First-principles data

When Ti3O3N2 [Cm] is calculated with r2SCAN, the total (electronic + ionic) dielectric constant is 39. We ran r2SCAN on RaF2 [Fm-3m] and found that its total (electronic + ionic) dielectric constant is 8. When SrPbCdO2Br2 [Cm] is calculated with PBEsol, the total (electronic + ionic) dielectric constant is 14. We ran PBEsol on Ca2AlNO2 [Cmc2_1] and found that its total (electronic + ionic) dielectric constant is 9. We ran SOGGA on oxide argyrodite Li6PO5Br (in the Li6PO5Cl lattice) and found that its total (electronic + ionic) dielectric constant is 10. We ran r²SCAN+U on delafossite CuCoO2 and found that its total (electronic + ionic) dielectric constant is 11. We ran PBEsol on CaCu2O4 [Pmna] (remark: doubtful) and found that its total (electronic + ionic) dielectric constant is 11. We ran r²SCAN+U and HSE06 on MgFeCrO4 [Imma] and found that its total (electronic + ionic) dielectric constant is 11. When Pb3GeS4 [Pm] is calculated with r2SCAN, the total (electronic + ionic) dielectric constant is 35. We ran r2SCAN on SrCO3 [P2_1/m] and found that its total (electronic + ionic) dielectric constant is 7. In experiments on SrCO3 (Pnma), the static permittivity is 8.85 (powder, 298 K, dielectric measurement at 200 kHz). We ran r2SCAN on Al5As3S3 [Pmm2] and found that its total (electronic + ionic) dielectric constant is 9. When Mg3Ga2O6 [R3m] (under biaxial strain of -0.8% in the (0001) plane) is calculated with PBEsol, the total (electronic + ionic) dielectric constant is 11. When Ba4Nb2O9 [P6_3/m] is calculated with PBEsol, the total (electronic + ionic) dielectric constant is 19. We ran r²SCAN and r²SCAN+rVV10 on HfGeS4 [Cmc2_1] and found that its total (electronic + ionic) dielectric constant is 10. When Ba4Ru3O10 [Cmce] is calculated with PBEsol+U, the total (electronic + ionic) dielectric constant is 45. We ran PBEsol on Ba2BiTaO6 [C2/m] and found that its total (electronic + ionic) dielectric constant is 79. When CaRu2O6 [Pnma] is calculated with r²SCAN and HSE06, the total (electronic + ionic) dielectric constant is 56. When RbLiCrO4 [P6_3] is calculated with r2SCAN, the total (electronic + ionic) dielectric constant is 6. We ran LDA on zinc-blende ZnSe [F-43m] (at 0.5 GPa) (remark: doubtful) and found that its total (electronic + ionic) dielectric constant is 10. In experiments on ZnSe (zincblende, F-43m) at ambient pressure, the static permittivity is 9.2. When C-type GaP3O9 [Cc] is calculated with r2SCAN, the total (electronic + ionic) dielectric constant is 6. When α-BaZr(PO4)2 [C2/m] is calculated with r2SCAN, the total (electronic + ionic) dielectric constant is 14. We ran PBEsol on CdHgBe5S7 [R3m] and found that its total (electronic + ionic) dielectric constant is 10. We ran r2SCAN on BeMg2ZnS4 [P-42m] and found that its total (electronic + ionic) dielectric constant is 7. We ran r²SCAN and HSE06 on La2MnO2Se2 [Cmc2_1] and found that its total (electronic + ionic) dielectric constant is 21. When Ba2ScTaS6 [P21/c] is calculated with r2SCAN, the total (electronic + ionic) dielectric constant is 94. When AgMg2GaS4 [I-42m] is calculated with r2SCAN, the total (electronic + ionic) dielectric constant is 7. When LaPN2 [C2/c] is calculated with r2SCAN, the total (electronic + ionic) dielectric constant is 15. We ran r²SCANh on SnWO4 [Ama2] and found that its total (electronic + ionic) dielectric constant is 82. When Zr2TiNi4Sb4 [I-42m] is calculated with r2SCAN, the total (electronic + ionic) dielectric constant is 23. We ran PBEsol on Hf2TiSnC4 [P3m1] (remark: doubtful) and found that its total (electronic + ionic) dielectric constant is 21. When AuGaSe2 [P42/m] is calculated with r²SCAN and r²SCAN+rVV10, the total (electronic + ionic) dielectric constant is 7. We ran PBEsol on ordered AlP0.4Sb0.6 [C2] (remark: doubtful) and found that its total (electronic + ionic) dielectric constant is 13.